{"compound": "C₁₂H₈Cl₃NO₂S", "space_group": "#2", "method": "r2SCAN+rVV10", "nearest neighbours (H–N) [Å]": 1.02, "nearest neighbours (C–H) [Å]": 1.08, "nearest neighbours (C–C) [Å]": 1.38, "nearest neighbours (O–S) [Å]": 1.43, "nearest neighbours (C–Cl) [Å]": 1.73}
{"compound": "AgPF₆", "space_group": "#225", "method": "r2SCAN", "remark": "has imaginary modes", "most imaginary phonon frequency [cm-1]": -51, "highest phonon frequency [cm-1]": 894, "highest longitudinal phonon frequency at gamma [cm-1]": 894}
{"compound": "kagome Fe3Sn2", "space_group": "R-3m", "experimental value": "net moment = 1.26 μB/atom (roughly, at 5 K, by magnetometry, on a single crystal)", "method": "BLYP", "net moment [μB per atom]": 1.25}
{"compound": "La₃NiAg", "space_group": "#12", "method": "r2SCAN", "electrons outside the atoms per formula unit": 0.04}
{"compound": "MgMnSc₂O₆", "space_group": "#148", "method": "HSE06", "calculated least direct gap [eV]": 4.30}
{"compound": "AgZrSi₂O₇", "space_group": "#5", "method": "r2SCAN", "hole mass (along b) [m_e]": 4.0, "hole mass (along [101]) [m_e]": 4.3, "hole mass (at 19° from [10−1]) [m_e]": 15}
{"compound": "distorted infinite-layer CaFeO₂", "method": "r2SCAN+U", "mean linear thermal expansion at 300 K [ppm/K]": 8.4, "mean linear thermal expansion from 300 to 1000 K [ppm/K]": 9.8, "fully quasi harmonic thermal expansion at 300 K [ppm/K]": 8.7, "mean Gruneisen parameter at 300 K": 0.91, "thermal pressure at 300 K [MPa/K]": 2.4, "zero point swelling [% of volume]": 0.75}
{"compound": "RuIr", "space_group": "#123", "method": "LDA", "remark": "without LO-TO splitting", "top optical phonon [cm⁻¹]": 182}
{"compound": "valentinite (Sb₂O₃)", "system": "O monovacancy, crystallographic site 4c, frac. coords. [0.25, 0.25, 0.52]", "method": "DD-RSH-CAM", "transition level above valence band (+2/0) [eV]": 2.50, "transition level below conduction band (+2/0) [eV]": 1.35}
{"compound": "InGa₄Sb₅", "space_group": "#119", "method": "PBEsol", "lowest optical phonon at the zone centre (negative if imaginary) [cm⁻¹]": 36.45}
{"compound": "RbCaGaF₆", "space_group": "#74", "method": "r2SCAN", "electron mass (along a) [m_e]": 0.55, "electron mass (along c) [m_e]": 0.57, "electron mass (along b) [m_e]": 0.61}
{"compound": "Ba₃Fe₂ZrO₉", "space_group": "#164", "method": "r2SCAN+U", "remark": "has imaginary modes", "most imaginary phonon frequency [cm-1]": -101}
{"compound": "BaSrO₂", "space_group": "#166", "system": "Cl substituting for O", "method": "r2SCAN with HSE06 band edges", "remark": "further charges may be stable", "transition level above valence band (+1/0) [eV]": 3.99, "transition level below conduction band (+1/0) [eV]": 0.01}
{"compound": "NiCuZnGa", "space_group": "P4mm", "method": "r2SCAN", "nearest neighbours (Ni–Ga) [Å]": 2.45, "nearest neighbours (Ni–Zn) [Å]": 2.51, "nearest neighbours (Cu–Zn) [Å]": 2.54}
{"compound": "NiRhTeO6", "space_group": "P42nm", "method": "r2SCAN+U", "calculated band gap [eV]": 0.17}
{"compound": "Ti₂Se₃", "space_group": "#167", "method": "r2SCAN+SOC", "orbital moments (spins along c, Ti) [μB]": -0.021, "orbital moments (spins along c, Se) [μB]": 0.003, "orbital moments (spins along a, Se) [μB]": 0.003}
{"compound": "Nb₂VZn", "space_group": "#123", "method": "PBEsol", "lowest optical phonon at the zone centre (negative if imaginary) [cm⁻¹]": 134.4}
{"compound": "ScZr₂Ru₃", "space_group": "#123", "method": "r2SCAN", "mean Bader charge (Sc) [e]": 1.53, "mean Bader charge (Zr) [e]": 1.55, "mean Bader charge (Ru) [e]": -1.54}
{"compound": "Nb6InBi", "space_group": "Pm-3", "method": "r2SCAN", "volume [Å³ per atom]": 19.0}
{"compound": "WFeCo₂", "space_group": "#123", "method": "r2SCAN", "interband ε2 (3 eV)": 30, "interband ε2 (5 eV)": 8.7}
{"compound": "Au₅ZnAl₂", "space_group": "#15", "method": "r2SCAN", "electrons per atom (filled shells, Au 5d)": 9.7, "band centre from the Fermi level (filled shells, Au 5d) [eV]": -5.12, "electrons per atom (filled shells, Zn 3d)": 10, "band centre from the Fermi level (filled shells, Zn 3d) [eV]": -7.75, "electrons per atom (filled shells, Al 3p)": 2.5, "band centre from the Fermi level (filled shells, Al 3p) [eV]": -4.27}
{"compound": "low-temperature Li₃AsO₄", "system": "negative charge carriers (e⁻)", "method": "HSE06+SOC", "Seebeck coefficient at 900 K (doping 1e+18 per cm³) [μV/K]": -566, "Seebeck coefficient at 900 K (doping 1e+19 per cm³) [μV/K]": -369, "Seebeck coefficient at 900 K (doping 1e+20 per cm³) [μV/K]": -183}
{"compound": "RbLiFe2Cl6", "space_group": "P1", "method": "r2SCAN+U+rVV10", "energy of formation [eV per atom]": -1.53}
{"compound": "Ac₂N₂Se", "space_group": "#15", "method": "r2SCAN", "field gradient Vzz (Ac) [×10²¹ V/m²]": 17.0, "field gradient's asymmetry (Ac)": 0.99, "field gradient Vzz (N) [×10²¹ V/m²]": 5.91, "field gradient's asymmetry (N)": 0.19, "quadrupole coupling size (N) [MHz]": 2.92, "highest NQR line (N) [MHz]": 2.33}